Task: estimate the DFT-r2SCAN result for TlCuHfSe3 (Cmcm).
Answer: highest phonon frequency ω_max 221 cm-1, highest LO phonon frequency at Γ 220 cm-1, average phonon frequency 116 cm-1, Debye characteristic temperature from the first moment of the phonon spectrum 223 K, width of the widest forbidden frequency range between phonon bands 0 cm-1 and energy of zero-point lattice vibrations 21.7 meV atom⁻¹

Q: What does DFT-r2SCAN give for La₄SiO₈ (Pnma)?
A: The highest phonon frequency ω_max is 904 cm-1, the highest LO phonon frequency at Γ is 904 cm-1, the average phonon frequency is 329 cm-1, the Debye characteristic temperature from the first moment of the phonon spectrum is 632 K, the width of the widest forbidden frequency range between phonon bands is 236 cm-1 and the energy of zero-point lattice vibrations is 61.3 meV atom⁻¹.

Q: What does DFT-r2SCAN give for HoNi₄P₂ (P4₂/mnm)?
A: The highest phonon frequency ω_max is 389 cm-1, the average phonon frequency is 215 cm-1, the Debye characteristic temperature from the first moment of the phonon spectrum is 412 K, the width of the widest forbidden frequency range between phonon bands is 52 cm-1, the energy of zero-point lattice vibrations is 39.9 meV atom⁻¹ and the isochoric specific heat capacity (298 K) is 0.342 J/g·K.

Q: What does DFT-r2SCAN give for BiCrO₄F (C2/m)?
A: The highest phonon frequency ω_max is 1043 cm-1, the highest LO phonon frequency at Γ is 1043 cm-1, the average phonon frequency is 345 cm-1, the Debye characteristic temperature from the first moment of the phonon spectrum is 661 K, the width of the widest forbidden frequency range between phonon bands is 341 cm-1 and the energy of zero-point lattice vibrations is 64.1 meV atom⁻¹.

Q: What does r²SCAN+rVV10 give for K₂BiInI₆ (R3)?
A: The highest phonon frequency ω_max is 135 cm-1, the highest LO phonon frequency at Γ is 135 cm-1, the average phonon frequency is 66 cm-1, the Debye characteristic temperature from the first moment of the phonon spectrum is 127 K, the width of the widest forbidden frequency range between phonon bands is 0 cm-1 and the energy of zero-point lattice vibrations is 12.3 meV atom⁻¹.

Q: What does DFT-r2SCAN give for CaP (P6̄2m)?
A: The highest phonon frequency ω_max is 441 cm-1, the average phonon frequency is 211 cm-1, the Debye characteristic temperature from the first moment of the phonon spectrum is 405 K, the width of the widest forbidden frequency range between phonon bands is 49 cm-1, the energy of zero-point lattice vibrations is 39.2 meV atom⁻¹ and the isochoric specific heat capacity (298 K) is 0.639 J/g·K.

Q: What does DFT-r2SCAN give for Ti₂Si (P6̄2m)?
A: The highest phonon frequency ω_max is 496 cm-1, the average phonon frequency is 265 cm-1, the Debye characteristic temperature from the first moment of the phonon spectrum is 508 K, the width of the widest forbidden frequency range between phonon bands is 54 cm-1, the energy of zero-point lattice vibrations is 49.3 meV atom⁻¹ and the isochoric specific heat capacity (298 K) is 0.523 J/g·K.

Q: What does DFT-r2SCAN give for Ag6ZnF12 (R-3) (remark: may be too low, without LO-TO splitting)?
A: The highest phonon frequency ω_max is 458 cm-1.

Task: estimate the DFT-r2SCAN result for YAl7N8 (Cm).
Answer: highest phonon frequency ω_max 878 cm-1, highest LO phonon frequency at Γ 878 cm-1, average phonon frequency 489 cm-1, Debye characteristic temperature from the first moment of the phonon spectrum 938 K, width of the widest forbidden frequency range between phonon bands 0 cm-1 and energy of zero-point lattice vibrations 91.0 meV atom⁻¹

Q: What does r²SCAN+rVV10 give for AgCuHgSnTe₄ (I4̄) (remark: may be too low, without LO-TO splitting)?
A: The highest phonon frequency ω_max is 189 cm-1.

Task: estimate the r²SCAN+rVV10 result for Cs3Re3S4I4 (Fm-3m).
Answer: highest phonon frequency ω_max 422 cm-1, average phonon frequency 159 cm-1, Debye characteristic temperature from the first moment of the phonon spectrum 305 K, width of the widest forbidden frequency range between phonon bands 82 cm-1, energy of zero-point lattice vibrations 29.5 meV atom⁻¹ and isochoric specific heat capacity (298 K) 0.204 J/g·K

Task: estimate the DFT-r2SCAN result for Ag₃RuF₈ (C222) (remark: has imaginary modes; may be too low, without LO-TO splitting).
Answer: highest phonon frequency ω_max 620 cm-1

Q: What does r²SCAN+rVV10 give for ZnIn₂Se₄ (I4̄)?
A: The highest phonon frequency ω_max is 239 cm-1, the highest LO phonon frequency at Γ is 239 cm-1, the average phonon frequency is 141 cm-1, the Debye characteristic temperature from the first moment of the phonon spectrum is 270 K, the width of the widest forbidden frequency range between phonon bands is 21 cm-1 and the energy of zero-point lattice vibrations is 26.2 meV atom⁻¹.

Q: What does r²SCAN+U give for RbMoO(PO₄)Cl (P4/nmm)?
A: The highest phonon frequency ω_max is 1167 cm-1, the highest LO phonon frequency at Γ is 1167 cm-1, the average phonon frequency is 397 cm-1, the Debye characteristic temperature from the first moment of the phonon spectrum is 761 K, the width of the widest forbidden frequency range between phonon bands is 307 cm-1 and the energy of zero-point lattice vibrations is 73.8 meV atom⁻¹.

Task: estimate the r²SCAN+rVV10 result for rock-salt LaS (Fm-3m).
Answer: highest phonon frequency ω_max 265 cm-1, average phonon frequency 174 cm-1, Debye characteristic temperature from the first moment of the phonon spectrum 334 K, width of the widest forbidden frequency range between phonon bands 132 cm-1, energy of zero-point lattice vibrations 32.4 meV atom⁻¹ and isochoric specific heat capacity (298 K) 0.272 J/g·K
As measured, it has a Debye temperature of 276 K (calorimetric, low-temperature specific heat).

Task: estimate the r²SCAN+U+rVV10 result for Cs₃Mo₂Cl₉ (P6₃/mmc).
Answer: highest phonon frequency ω_max 341 cm-1, average phonon frequency 148 cm-1, Debye characteristic temperature from the first moment of the phonon spectrum 284 K, width of the widest forbidden frequency range between phonon bands 35 cm-1, energy of zero-point lattice vibrations 27.5 meV atom⁻¹ and isochoric specific heat capacity (298 K) 0.363 J/g·K

Task: estimate the r²SCAN+U result for CrNb₃(PO₄)₆ (R3).
Answer: highest phonon frequency ω_max 1296 cm-1, highest LO phonon frequency at Γ 1296 cm-1, average phonon frequency 509 cm-1, Debye characteristic temperature from the first moment of the phonon spectrum 976 K, width of the widest forbidden frequency range between phonon bands 241 cm-1 and energy of zero-point lattice vibrations 94.6 meV atom⁻¹

Task: estimate the DFT-r2SCAN result for BiMgRuO₆ (P3̄1c).
Answer: highest phonon frequency ω_max 665 cm-1, average phonon frequency 358 cm-1, Debye characteristic temperature from the first moment of the phonon spectrum 687 K, width of the widest forbidden frequency range between phonon bands 37 cm-1, energy of zero-point lattice vibrations 66.6 meV atom⁻¹ and isochoric specific heat capacity (298 K) 0.399 J/g·K

Q: What does DFT-r2SCAN give for AgMgGaF6 (P-31c)?
A: The highest phonon frequency ω_max is 563 cm-1, the average phonon frequency is 281 cm-1, the Debye characteristic temperature from the first moment of the phonon spectrum is 539 K, the width of the widest forbidden frequency range between phonon bands is 17 cm-1, the energy of zero-point lattice vibrations is 52.2 meV atom⁻¹ and the isochoric specific heat capacity (298 K) is 0.593 J/g·K.

Q: What does r²SCAN+U give for Ca₂ScMoO₆ (P2₁/c)?
A: The highest phonon frequency ω_max is 789 cm-1, the average phonon frequency is 339 cm-1, the Debye characteristic temperature from the first moment of the phonon spectrum is 651 K, the width of the widest forbidden frequency range between phonon bands is 120 cm-1, the energy of zero-point lattice vibrations is 63.1 meV atom⁻¹ and the isochoric specific heat capacity (298 K) is 0.619 J/g·K.

Task: estimate the r²SCAN+rVV10 result for In₂Te₃ (I4₁md).
Answer: highest phonon frequency ω_max 209 cm-1, highest LO phonon frequency at Γ 209 cm-1, average phonon frequency 103 cm-1, Debye characteristic temperature from the first moment of the phonon spectrum 198 K, width of the widest forbidden frequency range between phonon bands 14 cm-1 and energy of zero-point lattice vibrations 19.2 meV atom⁻¹
As measured, In2Te3 (F-43m) has a Debye temperature of 159 K (from elastic constants, from sound velocity).

Task: estimate the r²SCAN+rVV10 result for AlOCl (Pmmn).
Answer: highest phonon frequency ω_max 822 cm-1, average phonon frequency 376 cm-1, Debye characteristic temperature from the first moment of the phonon spectrum 721 K, width of the widest forbidden frequency range between phonon bands 0 cm-1, energy of zero-point lattice vibrations 69.9 meV atom⁻¹ and isochoric specific heat capacity (298 K) 0.716 J/g·K

Q: What does r²SCAN+U give for Mn3TiO8 (P63mc)?
A: The highest phonon frequency ω_max is 790 cm-1, the average phonon frequency is 432 cm-1, the Debye characteristic temperature from the first moment of the phonon spectrum is 828 K, the width of the widest forbidden frequency range between phonon bands is 18 cm-1, the energy of zero-point lattice vibrations is 80.3 meV atom⁻¹ and the isochoric specific heat capacity (298 K) is 0.611 J/g·K.

Task: estimate the DFT-r2SCAN result for SrSi₆N₈ (Imm2).
Answer: highest phonon frequency ω_max 1177 cm-1, highest LO phonon frequency at Γ 1177 cm-1, average phonon frequency 561 cm-1, Debye characteristic temperature from the first moment of the phonon spectrum 1076 K, width of the widest forbidden frequency range between phonon bands 31 cm-1 and energy of zero-point lattice vibrations 104.4 meV atom⁻¹